r2SCAN run on tetragonal Nb2Al in I4/mmm, no. 139, non-spin-polarized finished: cell volume per atom = 17.4 Å^3/atom
a Pourbaix diagram (r2SCAN, with tabulated energies of ions and oxides) run on MgPdSn in F-43m, pH: 7 finished: thermodynamic driving force for aqueous decomposition at pH 7 and a potential of 1.23 V = 3.77 eV atom⁻¹, fraction of non-O, non-H atoms dissolved or released as gas at pH 7 and 1.23 V = 33 %, volume of O-bearing solid corrosion products normalized to the volume of material consumed (pH 7, 1.23 V) = 1.0
r2SCAN run on tetragonal Ra2OsO5 in P4/mmm, no. 123 finished: theoretical smallest direct gap = 0.35 eV
PET-OMat-S+D3(BJ) (machine-learned potential) run on CdCl2 in R-3m, +2.4% biaxial strain in the (0001) plane finished: cell volume per atom = 25.8 Å^3/atom; vs expt.: unstrained CdCl2 (R-3m): volume = 24.94 Å³/atom (diffraction)
r2SCAN run on orthorhombic Bi2Al2V2O9 in Pbam, no. 55 finished: cell volume per atom = 12.9 Å^3/atom
r2SCAN+rVV10 run on monoclinic Bi3GaSe6 in C2, no. 5 finished: cell volume per atom = 28.6 Å^3/atom
PBE+D3(BJ) run on monoclinic Hf2VSe6 in C2/m, no. 12, 2D sheet, 1-layer slab finished: cleavage energy = 0.49 J m⁻²
r2SCAN+rVV10 run on KCl3 in Pbca finished: orientation-averaged dn/dp = 59.99 10⁻³ per GPa, maximum M_2 (longitudinal acoustic mode) = 131.49 10⁻¹⁵ s³/kg, maximum Brillouin figure of merit n⁷p²/(ρv) = 1803.3 10⁻⁹ m² s/kg
r2SCAN+U run on rhombohedral BiNiO3 in R3c, no. 161 finished: crystal density = 9.05 g/cm^3, signed distance to the hull of all other phases (positive above) = 74 meV atom⁻¹, density of states at the Fermi energy = 0.16 per eV per atom
HSE06 run on rhombohedral MgAl2O(BO3)2 in R-3c, no. 167 finished: theoretical smallest direct gap = 6.81 eV, crystal density = 2.52 g/cm^3
r2SCAN run on cubic ScGa in Pm-3m, no. 221 finished: bandwidth of hyperbolic dispersion = 0.00 eV, chroma √(a*² + b*²) = 1, CIE 1976 lightness (L*) = 81, a* value = 1, b* component in CIE L*a*b* color space = 1, minimum plasma energy over polarizations = 3.81 eV
r2SCAN+D4 run on monoclinic (SCl2)(POCl3) in C2/m, no. 12 finished: crystal density = 1.98 g/cm^3, signed distance to the hull of all other phases (positive above) = 46 meV atom⁻¹